DFT results

Task: estimate the DFT-PBEsol result for stannite copper zinc germanium selenide.
Answer: cell volume per atom 21.5 Å^3/atom
Experimentally, Cu2ZnGeSe4 (I-42m) has a volume of 21.73 Å³/atom (diffraction).

Q: What does vdW-DF3-opt2 give for Th2OsC2 in I4/mmm?
A: The cell volume per atom is 18.1 Å^3/atom.

Task: estimate the r2SCAN+rVV10 result for CsLiHf2S5 in Cmcm, #63.
Answer: cell volume per atom 24.7 Å^3/atom

Task: estimate the PET-OMAD-S (machine-learned potential) result for BeHg3Te4 in P-43m, #215.
Answer: cell volume per atom 30.9 Å^3/atom